BaB8 [P4/mmm, No. 123] by r2SCAN meta-GGA => computed band gap 0.0 eV
C8H15AlN4O8P2 [P-1, No. 2] by r2SCAN+rVV10 => 44 component of the elastic stiffness tensor in Voigt notation 9.5 GPa, 55 component of the elastic stiffness tensor in Voigt notation 10.6 GPa, 66 component of the elastic stiffness tensor in Voigt notation 10.4 GPa, 14 component of the elastic stiffness tensor in Voigt notation -1.5 GPa, 15 component of the elastic stiffness tensor in Voigt notation 2.1 GPa, 16 component of the elastic stiffness tensor in Voigt notation -3.7 GPa
Cu2MoSe4 [I-42m, No. 121] by r2SCAN+rVV10 => m_h* (ab plane) 0.85 m_e, effective mass of holes in the c direction 1.3 m_e
Sb2O3F3 [R32, No. 155] by r2SCAN meta-GGA => shear modulus G 43 GPa, Young's modulus 98 GPa
TlHgGaF6 [P312] by r2SCAN meta-GGA => computed SOC-corrected minimum direct gap 3.29 eV
YCuS2 [P212121, No. 19], free holes by HSE06+SOC => Seebeck coefficient α for a doping density of 1e+18/cm³ at 900 K 737 μV K⁻¹, Seebeck coefficient α for a doping density of 1e+19/cm³ at 900 K 539 μV K⁻¹, Seebeck coefficient α for a doping density of 1e+20/cm³ at 900 K 344 μV K⁻¹, Seebeck coefficient α for a doping density of 1e+21/cm³ at 900 K 166 μV K⁻¹
Sr2SnS4(100) (Ama2)/GeO2(100) (P42/mnm) by r2SCAN+rVV10 with HSE06 band edges => valence band step from GeO2 to Sr2SnS4 3.41 eV, conduction band step from GeO2 to Sr2SnS4 3.25 eV
GaP(001) covered by Hf4CuSi4 by r2SCAN meta-GGA => interfacial energy σ 0.38 J m⁻²
LaPt2 [P6/mmm, No. 191] by r2SCAN meta-GGA => site-projected magnetic moment of Pt 0.14 Bohr magnetons
MoRuCu [I4mm, No. 107] by AM05 => mean atomic volume 13 Å3/atom
In3Al2P4N [Imm2, No. 44] by HSE06 hybrid DFT => computed minimum direct band gap 1.410 eV
TeSe3O [P1] by r2SCAN+rVV10 => average electron effective mass 1.30 m_e
CaNi [P63/mmc, No. 194] by r2SCAN+rVV10 (remark: metallic, and in good metals electrons carry most of the heat) => B/G 2.16, v_l 4.10 km/s, sound velocity v_T (shear mode) 2.20 km/s, Debye sound velocity v_D 2.45 km/s, Debye temperature (Θ_D) 252 K, minimum lattice contribution to the thermal conductivity 0.56 W m-1 K-1
Fe2Pd8Al [C2/m, No. 12] by PBEsol+SOC => computed band gap 0.0 eV
LaIrO3 [Pnma, No. 62], free holes by r2SCAN+SOC (remark: The undoped crystal's own electrons and holes change the coefficient by 10 μV/K or more up to 10¹⁹ per cm³ at 900 K, and the second set's often at heavier doping and lower temperature too. Those values hang on the gap, and on giving electrons and holes the same relaxation time. r2SCAN usually makes a gap too narrow. HSE06 gives these bands a gap of 2.16 eV) => Seebeck coefficient α for a doping density of 1e+18/cm³ at 300 K 612 μV K⁻¹, Seebeck coefficient α for a doping density of 1e+19/cm³ at 300 K 415 μV K⁻¹, Seebeck coefficient α for a doping density of 1e+20/cm³ at 300 K 226 μV K⁻¹, Seebeck coefficient α for a doping density of 1e+21/cm³ at 300 K 84 μV K⁻¹
HfSnSi2O7 [C2, No. 5], small hole polaron by r2SCAN meta-GGA => energy level above the valence band maximum 2.45 eV, activation energy for hopping 0.48 eV
SrLaCuS3 [Pnma], (101) surface by r2SCAN meta-GGA => VBM depth below vacuum 4.6 eV
sapphire (Al2O3), oxygen divacancy (v_{O}–v_{O}) by HSE06 hybrid DFT => total magnetic moment in charge state +4 0 Bohr magnetons, total magnetic moment in charge state +2 0 Bohr magnetons, total magnetic moment in charge state +1 1 Bohr magnetons, total magnetic moment in charge state 0 0 Bohr magnetons, total magnetic moment in charge state -1 1 Bohr magnetons, total magnetic moment in charge state -2 0 Bohr magnetons
Pb2OsO5(OH) [Cm, No. 8] by r2SCAN meta-GGA => number of 2p electrons per oxygen atom in filled states 4.8, normalized first moment of the occupied O 2p projected density of states about the VBM -3.97 eV, number of 1s electrons per hydrogen atom in filled states 0.3, normalized first moment of the occupied H 1s projected density of states about the VBM -7.20 eV
CaYAgCu [F-43m], Zn substituting for Ag, 1 in 8 by r2SCAN+rVV10+SOC => substitutional energy -0.1 eV
B2 ScAg by DFT (PBEsol) => mean atomic volume 19 Å3/atom; vs measured: volume = 19.86 Å³/atom (diffraction)
Pr4Bi3 [I-43d] by r2SCAN+rVV10, quasi-harmonic to first order => constant-volume thermal pressure coefficient at 300 K from the r2SCAN functional 1.93 MPa/K, Grüneisen parameter γ at 300 K (r2SCAN+vdW) 1.51, α_L (directional avg., 300 K, r2SCAN+vdW) 11.5 ×10⁻⁶ K⁻¹
ScHfMn4 [F-43m, No. 216] by r2SCAN meta-GGA => relative change in magnetic moment per unit volumetric strain, (dM/M)/(dV/V) 1.36, bulk modulus 81.4 GPa
CsW3Cl9 [P-3], at 600 K by r2SCAN+U+rVV10 => 50% thermal conductivity accumulation frequency at 100 nm grain size 22 cm^-1, 90% thermal conductivity accumulation frequency at 100 nm grain size 64 cm^-1